Experimental results

According to lab measurements, CuH10C2N2Cl2O2 (P-1, Z = 1, 150 K, diffraction) has a cell volume V of 182.3 Å³.

In the laboratory, BaSm2ZnO5 (orthorhombic green phase (BaY2CuO5 type), Pnma, 36 atoms per cell, (Pbnm setting, x-ray powder Rietveld refinement) shows a cell volume V of 527.1 Å³.